Calculated properties

Calculations on C22H28MnN6O10S2 (P-1) with r2SCAN+rVV10 yield an E_VBM − E_VBM(opposite spin) of 1.60 eV and an opposite-spin conduction band edge above the CBM of 0.00 eV.

With r2SCAN+rVV10 with HSE06 band edges, we obtain for P63/mmc Ru(0001) on Pnma InSbS3(001) (remark: this method failed a lab check: a barrier's change between two metals on one substrate) an n-type Schottky barrier height of 0.208 eV and a p-type Schottky barrier height of 1.94 eV.

Calculations on Y2AgGa3 (P3m1) with r²SCAN yield a total magnetic moment per atom of 0.00 μB per atom.

With r²SCAN, we obtain for Sr6MgZn (I4/mmm) a Zn 3d electron count per atom (filled states) of 10 and a mean energy of the filled zinc 3d states measured from the Fermi level of -7.05 eV.

Calculations on rhombohedral RbSmSe2(10-14) covered by rhombohedral Ba2NF(10-14) with r2SCAN+rVV10 yield an interface separation energy of 0.659 J/m2, a smallest cross-interface atomic separation of 2.21 angstrom and an interfacial dipole of -1.60 eV.

With r²SCAN, we obtain for Rb2PO3F (Pnma) a bulk modulus of 29 GPa.

Calculations on K2Li2TiSe4 (C222) with SevenNet-0 (machine-learned potential) yield a wavenumber of the lowest-lying optical phonon at the Brillouin zone centre (negative if imaginary) of 23.36 cm^-1.

With r2SCAN+U+rVV10, we obtain for CsTiBr3 (C2/m) a phonon contribution to the Helmholtz free energy (T = 50 K) of 18 meV per atom, a phonon contribution to the Helmholtz free energy (T = 100 K) of 10 meV per atom, a phonon contribution to the Helmholtz free energy (T = 200 K) of -21 meV per atom, a phonon contribution to the Helmholtz free energy (T = 298 K) of -64 meV per atom, a phonon contribution to the Helmholtz free energy (T = 600 K) of -239 meV per atom and a phonon contribution to the Helmholtz free energy (T = 1000 K) of -531 meV per atom.

With r2SCAN+rVV10, we obtain for a-(La2O3)0.695(ZrO2)0.305 (remark: a learned potential made the glass; this method failed its lab check; its conductivities tend to be low) a κ_AF(600 K) of 0.832 W/m·K.

With r²SCAN, we obtain for MgZrRhAl (F-43m) a highest polar longitudinal optical phonon frequency of 339 cm^-1.

Experiment gives NH4CoPO4(H2O) (orthorhombic, Pmn21) a density of 2.66 g/cm³. Calculations on NH4CoPO4·H2O (Pnma) with r2SCAN+U+rVV10 yield a volumetric mass density of 2.72 g cm⁻³.

With r²SCAN, we obtain for GdP5 (P21/m) (at 300 kelvin) a κ_L of 6.9 W/m·K, a phonon thermal conductivity of the isotopically pure crystal of 7.0 W/m·K, a lattice thermal conductivity at a crystallite size of 100 nm of 3.8 W/m·K, a lattice thermal diffusivity of 4.1 mm²/s, a constant-volume heat capacity of 1.70 MJ/(m³ K) and an anharmonic linewidth/frequency (heat-capacity-weighted, %) of 0.94.

Experimentally, ThC (Fm-3m) has a volume of 24.46 Å³/atom (diffraction). With r²SCAN, we obtain for ThC (P63/mmc) a mean atomic volume of 19.2 Å³/atom.

With r2SCAN+rVV10, we obtain for Sn2Sb2Se5 (P-3m1) an rms atomic displacement of tin per Cartesian direction at 298 K of 0.124 angstrom, an rms atomic displacement of antimony per Cartesian direction at 298 K of 0.139 angstrom and an rms atomic displacement of selenium per Cartesian direction at 298 K of 0.113 angstrom.

With r²SCAN, we obtain for Ba3IrO6 (Fm-3m) a valence-band separation E_v1 − E_v2 within the VBM spin channel of 0.20 eV.

With r2SCAN+rVV10, we obtain for Th4SiPTe2 (P2/m) an EFG tensor eigenvalue V_zz for Si of 0.81 ×10²¹ V/m², an asymmetry parameter η of the Si EFG tensor of 0.13, an EFG tensor eigenvalue V_zz for P of 0.89 ×10²¹ V/m² and an asymmetry parameter η of the P EFG tensor of 0.41.